Simulation summary

## Sr3Cu2Sc2O5S2 (space group I4/mmm)
DFT-r2SCAN results
quadrupole coupling size (Sc): 37.1 MHz
highest NQR line (Sc): 7.94 MHz
field gradient Vzz (S): -0.61 ×10²¹ V/m²
field gradient's asymmetry (S): 0.00
quadrupole coupling size (S): 1.03 MHz
highest NQR line (S): 0.514 MHz

## Y4Mg3Ru (space group P4/mmm)
DFT-r2SCAN results
unscreened plasma energy of free electrons: 3.31 eV
least unscreened plasma energy over polarisations: 3.16 eV
lowest plasmon: 11.60 eV
plasmonic quality −ε1/ε2 at 633 nm: 0.11
sunlight absorbed by an opaque piece: 43 %
daylight through a 10 nm film: 31 %

## corundum-type Mg4Ta2O9, -1% biaxial strain in the (11-20) plane
DFT-PBEsol results
lattice constant a: 5.130 Å
lattice constant c: 13.87 Å
density: 6.281 g/cm³
mean distance to the nearest neighbour: 1.960 Å
shortest distance from O to its first shell of neighbours: 1.901 Å
longest distance from O to its first shell of neighbours: 2.190 Å
observed: unstrained Mg4Ta2O9 (Nb2Mn4O9 type, P-3c1): a = 5.17, c = 14.143 Å

## Bi2MoO6 (space group Cmce)
DFT-r2SCAN results
computed band gap: 0.45 eV
observed: Bi2MoO6 (orthorhombic gamma (Aurivillius), Pca21): band gap 2.64 eV (powder, UV-visible diffuse reflectance)

## La2Au4Ga3Bi (space group P-4m2)
DFT-r2SCAN results
nearest neighbours (Au–Ga): 2.49 Å
nearest neighbours (Au–Bi): 2.86 Å
nearest neighbours (La–Au): 3.40 Å

## ordered Cd0.2Zn0.8O (space group I-4)
an optimally tuned hybrid (PBE-based) results
tuned share of exact exchange at short range: 25.2 %
spread of the Wannier function that it's tuned on: 1.50 Å²

## Sr3NiO4 (space group Pm-3m)
AM05+U results
remark: not the ground state
magnetic moment: 0.25 μB/atom

## Sr3Lu4O9 (space group R3), holes
r²SCAN with spin–orbit coupling results
remark: The holes are so heavy that they may hop rather than move in bands, which the calculation assumes
Seebeck coefficient at 900 K (doping 1e+18 per cm³): 827 μV/K
Seebeck coefficient at 900 K (doping 1e+19 per cm³): 629 μV/K
Seebeck coefficient at 900 K (doping 1e+20 per cm³): 430 μV/K
Seebeck coefficient at 900 K (doping 1e+21 per cm³): 232 μV/K

## ordered In2Se0.5S2.5 (space group Pmmn)
r²SCAN+rVV10 results
energy above hull: 69 meV/atom
cohesive energy: 3.55 eV/atom
density: 4.77 g/cm³

## nickel(II) diselenite (NiSe2O5) (space group C2/c)
r²SCAN+U shifted to the HSE06 gap results
refractive index at long wavelengths: 1.99
electronic permittivity: 3.97
refractive index at 589 nm: 2.04
birefringence at long wavelengths: 0.235
birefringence at 589 nm: 0.264
Abbe number: 28

## GeSb2Se4 (space group R-3m)
r²SCAN with spin–orbit coupling results
remark: The undoped crystal's own electrons and holes change the coefficient by 10 μV/K or more up to 10¹⁹ per cm³ at 600 K and up to 10¹⁹ at 900 K, and the second set's often at heavier doping and lower temperature too. Those values hang on the gap, and on giving electrons and holes the same relaxation time. r2SCAN usually makes a gap too narrow. HSE06 gives these bands a gap of 0.30 eV
undoped carriers of each sign (300 K): 4.2e+16 per cm³
undoped carriers of each sign (600 K): 1.3e+18 per cm³
undoped carriers of each sign (900 K): 7.5e+18 per cm³

## Ni6GaSe2 (space group I4mm)
DFT-r2SCAN results
nearest neighbours (Ni–Se): 2.28 Å
nearest neighbours (Ni–Ni): 2.50 Å
nearest neighbours (Ni–Ga): 2.51 Å